Calculated properties

Fe2SbCl8 (C2/m)
functional: r²SCAN+U+rVV10
hull distance: 129 meV per atom
density: 2.92 g/cm³
formation energy per atom including spin-orbit coupling: -0.951 eV per atom

SiO2 (Cmcm)
functional: r2SCAN meta-GGA
heat of formation: -3.00 eV per atom
lab value: SiO2 (alpha quartz, P3121): formation enthalpy -910.94 kJ/mol, or -3.1471 eV/atom

B19 IrMo (Pmma)
functional: r2SCAN meta-GGA
ħω_ph at 50% of cumulative ρ(77 K): 19 meV

HfSnZrSe5Te (Cm)
functional: r²SCAN+D3(BJ)
mean nearest-neighbour (NN) distance of hafnium for a coordination number of 6: 2.740 Å
mean nearest-neighbour (NN) distance of tin for a coordination number of 6: 2.757 Å

anti-CdI2-type Ti2O (P-3m1)
functional: r2SCAN meta-GGA
wavenumber of the lowest-lying optical phonon at the Brillouin zone centre (negative if imaginary): 170.1 cm^-1

Ti-Mo-Al compound Ti2MoAl5 (Pmmm)
functional: HSE12s
remark: without LO-TO splitting
highest Γ-point phonon frequency: 371 cm^-1

potassium vanadyl phosphate (P2_12_12_1)
functional: r²SCAN+U
spin splitting between the valence band edges: 1.86 eV
energy of the other spin channel's band edge above the conduction band minimum: 0.66 eV

niobium hemicarbide (P-3m1)
functional: r2SCAN meta-GGA
electronic DOS in a window of about ±0.4 eV centered on the Fermi energy: 0.398 states/eV per atom

InTeO3F (P2_1/c)
functional: GW (G₀W₀@r²SCAN)
calculated direct band gap: 5.72 eV
Z(VBM): 0.78
QP weight at the CBM: 0.82
calculated fundamental gap including spin–orbit effects: 5.58 eV
calculated SOC-corrected minimum direct gap: 5.68 eV

amorphous Si85Ti9Y6 oxide
functional: a learned potential
density: 2.367 g/cm³
number density n: 65.120 atoms/nm³
⟨CN_cation⟩: 4.134

ScTi2ZnN (P4/mmm)
functional: r2SCAN meta-GGA
volume scaling exponent of the magnetic moment: 4.67
bulk modulus −V(∂P/∂V): 146 GPa

HgRe2O8 (mercury rhenium oxide) (P-3)
functional: HSE06 hybrid DFT
calculated direct band gap: 4.52 eV
calculated fundamental gap including spin–orbit effects: 4.33 eV
calculated SOC-corrected minimum direct gap: 4.44 eV

Ca-Mg-Ag compound CaMg3Ag2 (P6/mmm)
functional: r2SCAN meta-GGA
K0: 46 GPa

Rb3KIn2Br6 (C2/m)
functional: r²SCAN+rVV10
hole effective mass along the b axis: 5.1 m_e
hole effective mass at 16° from the normal to the ab plane: 6.3 m_e
mh* (16° from a): 15 m_e

Ni-Pt-Zn compound NiPtZn2 (I4/mmm)
functional: r2SCAN meta-GGA
unscreened Drude plasma energy: 6.79 eV
lowest unscreened intraband plasma energy over electric-field directions: 5.88 eV
lowest bulk plasmon energy: 13.46 eV
localized surface plasmon resonance quality factor −ε1/ε2 at 633 nm: 0.36
solar absorptance αs (opaque): 35 %
daylight transmission at 10 nm thickness: 28 %

CsCeIn2I6 (R3)
functional: r²SCAN+U
saturation magnetization: 0.023 T

1T-platinum disulphide, missing platinum atom
functional: r²SCAN+rVV10 with HSE06 band edges
0–0 transition energy for electron capture starting from charge state +2: 0.81 eV
relaxation energy for electron capture in charge state +2: 0.06 eV
emission peak energy for radiative electron capture in charge state +2: 0.75 eV
emission FWHM at 300 K for electron capture in charge state +2: 0.13 eV

Dy-Al compound DyAl, (110) slab, ~10 Å thick, outermost Dy replaced by Lu
functional: PBEsol+SOC
electronic DOS in a window of about ±0.2 eV centered on the Fermi energy: 2.084 states/eV per atom
largest local magnetic moment (spin contribution): 4.520 Bohr magnetons
largest orbital moment magnitude on any atom: 2.825 Bohr magnetons

ScBiRu2O6 (scandium bismuth ruthenium oxide) (C2/m)
functional: DFT-LDA
remark: doubtful: it includes the strain energy of another functional's geometry
heat of formation: -1.59 eV per atom

Dy2Ti3Si4 (dysprosium titanium silicide) (P4_12_12)
functional: r2SCAN meta-GGA
Fermi-level density of states: 0.61 per eV per atom

MoCrN (molybdenum chromium nitride) (P4/nmm)
functional: HSE06 hybrid DFT
volume per atom: 10.3 Å^3/atom

NaBaP3O9 (P212121)
functional: PBE+D3
heat of formation: -2.46 eV per atom

Mg2Ge3O8 (C2/m), substitutional lithium on the magnesium site
functional: r²SCAN with HSE06 band edges
remark: further charges may be stable
0–0 transition energy for electron capture starting from charge state 0: 3.65 eV
relaxation energy for electron capture in charge state 0: 1.26 eV
⟨ħω⟩ (e⁻ capture, initial q = 0): 68 meV
lower bound on the electron–phonon coupling strength (Huang–Rhys S) for electron capture at defect charge 0: 18.6
configuration-coordinate crossing-point barrier for electron capture by the 0 charge state: 1.13 eV
emission peak energy for radiative electron capture in charge state 0: 2.39 eV

cubic perovskite PdRbF3
functional: r2SCAN meta-GGA
total magnetic moment per atom: 0.00 Bohr magnetons per atom

Rh2PdSi2 (P4/mbm)
functional: r2SCAN meta-GGA
electronic DOS in a window of about ±0.2 eV centered on the Fermi energy: 0.365 states/eV per atom

Ca-Zn compound Ca4Zn (I4/m), at the lattice parameters of Sr4Zn
functional: HSE06 hybrid DFT
electronic DOS in a window of about ±0.2 eV centered on the Fermi energy: 0.927 states/eV per atom

zinc carbodiimide (I-42d)
functional: HSE06+D3
calculated band gap: 4.92 eV
lab value: band gap 4.32 eV (indirect gap)

rhombohedral silver tantalate (R3c), conduction electrons
functional: HSE06+SOC
maximum power factor divided by relaxation time at 300 K: 31 ×10¹⁰ W/(m K² s)
maximum power factor divided by relaxation time at 600 K: 71 ×10¹⁰ W/(m K² s)
maximum power factor divided by relaxation time at 900 K: 110 ×10¹⁰ W/(m K² s)

PaTe3 (protactinium telluride) (P2_1/m)
functional: r²SCAN+rVV10
heat of formation: -0.88 eV per atom

Ag-Al compound AgAl4 (I4/m)
functional: r2SCAN meta-GGA
Ag-site Vzz: 0.92 ×10²¹ V/m²
quadrupole asymmetry parameter for silver: 0.00
Al-site Vzz: 0.58 ×10²¹ V/m²
quadrupole asymmetry parameter for aluminum: 0.75
size of the Al NMR quadrupolar coupling CQ: 2.05 MHz
maximum aluminum nuclear quadrupole resonance (NQR) frequency: 0.566 MHz

Mg2Si2AsP3 (C2)
functional: r²SCAN's bands fitted to HSE06's (with spin-orbit coupling)
Eg of the adopted band structure in HSE06 with spin-orbit interaction: 1.91 eV

orthorhombic AgCsCl2, substitutional sulfur on the chlorine site, 4c lattice site at (0, 0.72, 0.25) in reduced coordinates
functional: HSE06 hybrid DFT
remark: further charges may be stable
(0/1−) thermodynamic transition level above the valence band edge: 1.21 eV
(0/1−) thermodynamic transition level below the conduction band edge: 2.58 eV